Simulation summary

Within r2SCAN+rVV10 shifted to the HSE06 gap, rhombohedral ordered Zr₀.₇₅Ti₀.₂₅Se₂ (No. 166) is found to have a RI at 589 nm (polarization ⊥ c) of 5.58 and a refractive index along the c axis at 589 nm of 3.67.
Within HSE06, tetragonal TaPt (No. 129) (biaxially strained by +3% in the (100) plane) is found to have a lowest zone-center optical phonon frequency (negative if imaginary) of 108.5 1/cm.
trigonal YLuAg₂Te₄ (No. 164) ((2+2) SL) was studied in HSE06, where its calculated band-gap energy equals 1.21 eV.
Within PBEsol, CaLaAgSeTe2 (Cmcm) (on the lattice of SrLaAgSeTe2) (remark: without LO-TO splitting) is found to have a highest optical phonon frequency at Γ of 153 1/cm.
Within r²SCAN, monoclinic SrAlF₅ (No. 14) is found to have an effective electron mass at 6° to the a* axis of 0.54 mₑ, an electron effective mass along b of 0.55 mₑ and an effective mass m_n* for electrons 6° away from the c axis of 0.56 mₑ.
Within r²SCAN, cubic Ti₆PtIn (No. 225) is found to have a theoretical density of 7.26 g/cm3, a ΔE vs. competing phases of 114 meV/atom, an atomisation energy per atom of 4.85 eV atom⁻¹ and a density of states at the Fermi energy of 1.11 per eV per atom.
tetragonal Y₂Ni₄CuGe₃ (No. 115) was studied in r²SCAN, where its bulk modulus B_0 equals 135 GPa.
NiAs-type AlAs (P63/mmc) was studied in PET-MAD-S 1.6 (machine-learned potential), where its V/N equals 18.2 Å^3/atom. Measurements on AlAs (F-43m) find a volume of 22.67 Å³/atom (diffraction).
Within r²SCAN, orthorhombic K₅H₄F (No. 71) is found to have a V/N of 21.6 Å^3/atom.
Within r²SCAN, PdAu2In2 (R-3m) (remark: elastically unstable) is found to have an elastic modulus c11 of 170 GPa, an elastic modulus c12 of 118 GPa, an elastic modulus c13 of 84.1 GPa, an elastic modulus c33 of 167 GPa, an elastic modulus c44 of 13.6 GPa and an elastic modulus c14 of -21.8 GPa.
trigonal Zr₂Ni₄InAl (No. 164) was studied in r²SCAN, where its ε_2 at 0.5 eV excluding the intraband (Drude) term equals 26, its ε_2 at 0.75 eV excluding the intraband (Drude) term equals 36, its ε_2 at 1 eV excluding the intraband (Drude) term equals 23, its ε_2 at 1.25 eV excluding the intraband (Drude) term equals 20, its ε_2 at 1.5 eV excluding the intraband (Drude) term equals 15 and its ε_2 at 2 eV excluding the intraband (Drude) term equals 14.
Within HSE06, a native oxygen interstitial in andalusite (Al₂SiO₅) is found to have a (-1/-2) thermodynamic transition level above the valence band edge of 3.82 eV and a (-1/-2) thermodynamic transition level below the conduction band edge of 3.01 eV.
monoclinic C₄H₄CoN₂O₆V₂ (No. 15) was studied in r2SCAN+rVV10, where its vib. free energy (50 K) equals 149 meV/atom, its vib. free energy (100 K) equals 148 meV/atom, its vib. free energy (200 K) equals 141 meV/atom, its vib. free energy (298 K) equals 130 meV/atom, its vib. free energy (600 K) equals 70 meV/atom and its vib. free energy (1000 K) equals -54 meV/atom.
Within r²SCAN, Ba3HfNb4O15 (P4bm) is found to have a Bader partial charge averaged over Ba sites of 1.64 e, a Bader partial charge averaged over Hf sites of 2.73 e, a Bader partial charge averaged over Nb sites of 2.87 e and a Bader partial charge averaged over O sites of -1.27 e.
Within r2SCAN shifted to the HSE06 gap, monoclinic Rb₂KAgF₅ (No. 12) is found to have a calculated absorption onset relative to the band gap of 0.59 eV, a direct absorption onset at α = 10 μm⁻¹ of 2.56 eV, a direct absorption coefficient at 589 nm of 0.037 per μm and an ideal PCE at 0.5 μm absorber thickness (direct transitions only) of 10.0 %.
tetragonal AgCuInGaTe₄ (No. 82) was studied in HSE06+D3, where its calculated smallest direct gap equals 1.27 eV, its theoretical density equals 6.18 g/cm3 and its ΔE vs. competing phases equals 4 meV/atom.
A neutral copper interstitial defect in trigonal KMnSbCl₆ (No. 149) (27-atom host supercell, chemical potentials taken from the elemental phases) was studied in SevenNet-0 (machine-learned potential), where its E_f equals 0.97 eV.
rhombohedral NpH₂Br (No. 166) was studied in r2SCAN+rVV10, where its E_exf equals 15.3 meV/Å^2, its E_exfoliation equals 25 meV/atom and its ionization potential of the 2D sheet equals 5.23 eV.
Within r²SCAN, trigonal BaSrCa₂O₂Te₂ (No. 156) (remark: without LO-TO splitting) is found to have a highest optical phonon frequency at Γ of 552 1/cm.
monoclinic ordered SnSe₀.₈S₀.₂ (No. 12) was studied in r2SCAN+rVV10, where its V/N equals 26.3 Å^3/atom.
The (110) facet of monoclinic Cu₁₆Cd₇MnSi₈S₃₂ (No. 8) was studied in r²SCAN, where its specific surface energy equals 0.34 J m-2.
Within HSE06, W on In's site next to a vacancy of In in bixbyite In2O3 (Ia-3) (remark: the host may rearrange around W_In–v_In(+3)) is found to have an E_b (W_In⁺³ + V_In⁰ ⇌ (W_In-V_In)⁺³, energy cost of separating the pair) of 1.29 eV.
Within r2SCAN+rVV10, tetragonal Al₂GeTe (No. 122) is found to have a mean linear thermal expansion coefficient at room temperature within the full quasi-harmonic approximation (r2SCAN) of 6.1 ×10⁻⁶ K⁻¹ and a fraction of the positive contribution to thermal expansion canceled by modes with negative Grüneisen parameters at room temperature (r2SCAN) of 17 %.
tetragonal TiRuPdAl (No. 99) was studied in r²SCAN, where its perceptual lightness L* equals 75, its a* coordinate in CIELAB color space equals 3, its yellowness (b*) equals -2 and its CIELAB chroma C* equals 3.